DFT results

At the r2SCAN level, CuHPO4 (R-3, #148) shows a 50 K vibrational entropy of 7.0 J/(mol K), a 100 K vibrational entropy of 26.6 J/(mol K), a 200 K vibrational entropy of 68.6 J/(mol K), a 298 K vibrational entropy of 105.7 J/(mol K), a 600 K vibrational entropy of 192.5 J/(mol K) and a 1000 K vibrational entropy of 269.5 J/(mol K). At the r2SCAN level, EuGa2Si2O8 (P-3, #147) shows a 50 K vibrational entropy of 23 J/(mol K), a 100 K vibrational entropy of 74 J/(mol K), a 200 K vibrational entropy of 169 J/(mol K), a 298 K vibrational entropy of 250 J/(mol K), a 600 K vibrational entropy of 429 J/(mol K) and a 1000 K vibrational entropy of 582 J/(mol K). According to r2SCAN, Co2Al5 (P63/mmc, #194) has a 50 K vibrational entropy of 4.2 J/(mol K), a 100 K vibrational entropy of 30.1 J/(mol K), a 200 K vibrational entropy of 98.7 J/(mol K), a 298 K vibrational entropy of 154.7 J/(mol K), a 600 K vibrational entropy of 266.7 J/(mol K) and a 1000 K vibrational entropy of 354.2 J/(mol K). According to r2SCAN+U, Rh2O3(II)-type Fe2O3 has a 50 K vibrational entropy of 2.5 J/(mol K), a 100 K vibrational entropy of 15.5 J/(mol K), a 200 K vibrational entropy of 52.0 J/(mol K), a 298 K vibrational entropy of 86.5 J/(mol K), a 600 K vibrational entropy of 161.5 J/(mol K) and a 1000 K vibrational entropy of 222.5 J/(mol K). When Fe2O3 (α, R-3c) is measured, the standard entropy is 87.4 J/(mol K) (298 K). According to r2SCAN, CaO2 (Pna21, #33) has a 50 K vibrational entropy of 1.8 J/(mol K), a 100 K vibrational entropy of 11.4 J/(mol K), a 200 K vibrational entropy of 37.2 J/(mol K), a 298 K vibrational entropy of 59.4 J/(mol K), a 600 K vibrational entropy of 105.0 J/(mol K) and a 1000 K vibrational entropy of 141.6 J/(mol K). According to r2SCAN+rVV10, CsTl2CdCl5 (I4/mcm, #140) has a 50 K vibrational entropy of 111.6 J/(mol K), a 100 K vibrational entropy of 223.2 J/(mol K), a 200 K vibrational entropy of 360.9 J/(mol K), a 298 K vibrational entropy of 446.4 J/(mol K), a 600 K vibrational entropy of 601.2 J/(mol K) and a 1000 K vibrational entropy of 715.5 J/(mol K). At the r2SCAN level, V8N (P42/mnm, #136) shows a 50 K vibrational entropy of 7.2 J/(mol K), a 100 K vibrational entropy of 43.2 J/(mol K), a 200 K vibrational entropy of 133.2 J/(mol K), a 298 K vibrational entropy of 204.3 J/(mol K), a 600 K vibrational entropy of 348.3 J/(mol K) and a 1000 K vibrational entropy of 459.9 J/(mol K). According to r2SCAN, alpha-quartz SiO2 (P3221, #154) has a 50 K vibrational entropy of 2.7 J/(mol K), a 100 K vibrational entropy of 9.9 J/(mol K), a 200 K vibrational entropy of 26.1 J/(mol K), a 298 K vibrational entropy of 41.4 J/(mol K), a 600 K vibrational entropy of 78.9 J/(mol K) and a 1000 K vibrational entropy of 112.8 J/(mol K). Measurements on SiO2 (P3221) find a standard entropy of 41.4 J/(mol K) (quartz, 298 K, calorimetry). At the r2SCAN level, Pb3P4O13 (P-1, #2) shows a 50 K vibrational entropy of 62 J/(mol K), a 100 K vibrational entropy of 156 J/(mol K), a 200 K vibrational entropy of 312 J/(mol K), a 298 K vibrational entropy of 434 J/(mol K), a 600 K vibrational entropy of 706 J/(mol K) and a 1000 K vibrational entropy of 938 J/(mol K). At the r2SCAN level, α-Zn3(BO3)(PO4) shows a 50 K vibrational entropy of 16 J/(mol K), a 100 K vibrational entropy of 56 J/(mol K), a 200 K vibrational entropy of 142 J/(mol K), a 298 K vibrational entropy of 214 J/(mol K), a 600 K vibrational entropy of 377 J/(mol K) and a 1000 K vibrational entropy of 516 J/(mol K). According to r2SCAN+rVV10, Sr4BiSbO (I4mm, #107) has a 50 K vibrational entropy of 46.9 J/(mol K), a 100 K vibrational entropy of 122.5 J/(mol K), a 200 K vibrational entropy of 224.7 J/(mol K), a 298 K vibrational entropy of 289.8 J/(mol K), a 600 K vibrational entropy of 409.5 J/(mol K) and a 1000 K vibrational entropy of 497.7 J/(mol K). At the r2SCAN level, ScPt2Si (Cmcm, #63) shows a 50 K vibrational entropy of 15.2 J/(mol K), a 100 K vibrational entropy of 46.0 J/(mol K), a 200 K vibrational entropy of 96.4 J/(mol K), a 298 K vibrational entropy of 131.6 J/(mol K), a 600 K vibrational entropy of 198.0 J/(mol K) and a 1000 K vibrational entropy of 248.4 J/(mol K). At the r2SCAN+U level, ZnMoF6 (R-3, #148) shows a 50 K vibrational entropy of 18.4 J/(mol K), a 100 K vibrational entropy of 60.8 J/(mol K), a 200 K vibrational entropy of 143.2 J/(mol K), a 298 K vibrational entropy of 206.4 J/(mol K), a 600 K vibrational entropy of 333.6 J/(mol K) and a 1000 K vibrational entropy of 432.8 J/(mol K). According to r2SCAN, Cu2CdSnSe3S (Cm, #8) has a 50 K vibrational entropy of 49.6 J/(mol K), a 100 K vibrational entropy of 124.8 J/(mol K), a 200 K vibrational entropy of 236.0 J/(mol K), a 298 K vibrational entropy of 310.4 J/(mol K), a 600 K vibrational entropy of 445.6 J/(mol K) and a 1000 K vibrational entropy of 547.2 J/(mol K). At the r2SCAN level, KPrF4 (Pnma, #62) shows a 50 K vibrational entropy of 11.4 J/(mol K), a 100 K vibrational entropy of 43.8 J/(mol K), a 200 K vibrational entropy of 110.4 J/(mol K), a 298 K vibrational entropy of 161.4 J/(mol K), a 600 K vibrational entropy of 259.8 J/(mol K) and a 1000 K vibrational entropy of 334.8 J/(mol K). According to r2SCAN+rVV10, RbLaSe4 (P4/nbm) has a 50 K vibrational entropy of 43.8 J/(mol K), a 100 K vibrational entropy of 110.4 J/(mol K), a 200 K vibrational entropy of 200.4 J/(mol K), a 298 K vibrational entropy of 257.4 J/(mol K), a 600 K vibrational entropy of 360.0 J/(mol K) and a 1000 K vibrational entropy of 436.2 J/(mol K). At the r2SCAN level, Na2WTe4O12 (C2/c, #15) shows a 50 K vibrational entropy of 46 J/(mol K), a 100 K vibrational entropy of 133 J/(mol K), a 200 K vibrational entropy of 304 J/(mol K), a 298 K vibrational entropy of 441 J/(mol K), a 600 K vibrational entropy of 728 J/(mol K) and a 1000 K vibrational entropy of 960 J/(mol K). At the r2SCAN+U level, beta-NiC2O4 shows a 50 K vibrational entropy of 4.2 J/(mol K), a 100 K vibrational entropy of 21.0 J/(mol K), a 200 K vibrational entropy of 61.6 J/(mol K), a 298 K vibrational entropy of 98.0 J/(mol K), a 600 K vibrational entropy of 182.7 J/(mol K) and a 1000 K vibrational entropy of 259.0 J/(mol K). At the r2SCAN+U level, CuMnO3 (P-1, #2) shows a 50 K vibrational entropy of 3.0 J/(mol K), a 100 K vibrational entropy of 15.5 J/(mol K), a 200 K vibrational entropy of 49.0 J/(mol K), a 298 K vibrational entropy of 81.5 J/(mol K), a 600 K vibrational entropy of 155.0 J/(mol K) and a 1000 K vibrational entropy of 215.0 J/(mol K). At the r2SCAN level, TaB2 (I41/amd, #141) shows a 50 K vibrational entropy of 2.4 J/(mol K), a 100 K vibrational entropy of 11.7 J/(mol K), a 200 K vibrational entropy of 29.7 J/(mol K), a 298 K vibrational entropy of 46.8 J/(mol K), a 600 K vibrational entropy of 88.2 J/(mol K) and a 1000 K vibrational entropy of 123.6 J/(mol K). In experiments on TaB2 (P6/mmm), the standard entropy is 44.4 J/(mol K) (298 K). At the r2SCAN level, monoclinic Ga2S3 shows a 50 K vibrational entropy of 14.0 J/(mol K), a 100 K vibrational entropy of 43.5 J/(mol K), a 200 K vibrational entropy of 99.0 J/(mol K), a 298 K vibrational entropy of 140.5 J/(mol K), a 600 K vibrational entropy of 222.0 J/(mol K) and a 1000 K vibrational entropy of 284.5 J/(mol K). When it is measured, the standard entropy is 142.8 J/(mol K) (monoclinic ordered metal-deficient zinc blende, powder, 298 K, integration of measured heat capacity). According to r2SCAN+rVV10, SiAsTe3 (R-3, #148) has a 50 K vibrational entropy of 38.0 J/(mol K), a 100 K vibrational entropy of 90.0 J/(mol K), a 200 K vibrational entropy of 160.5 J/(mol K), a 298 K vibrational entropy of 206.0 J/(mol K), a 600 K vibrational entropy of 290.0 J/(mol K) and a 1000 K vibrational entropy of 353.5 J/(mol K). According to r2SCAN+rVV10, C10H12FeN6O2PdS4 (P-1, #2) has a 50 K vibrational entropy of 79 J/(mol K), a 100 K vibrational entropy of 205 J/(mol K), a 200 K vibrational entropy of 418 J/(mol K), a 298 K vibrational entropy of 580 J/(mol K), a 600 K vibrational entropy of 954 J/(mol K) and a 1000 K vibrational entropy of 1300 J/(mol K). According to r2SCAN, Ba2CrN3 (P-1, #2) has a 50 K vibrational entropy of 18.6 J/(mol K), a 100 K vibrational entropy of 53.4 J/(mol K), a 200 K vibrational entropy of 111.0 J/(mol K), a 298 K vibrational entropy of 154.8 J/(mol K), a 600 K vibrational entropy of 246.0 J/(mol K) and a 1000 K vibrational entropy of 319.2 J/(mol K).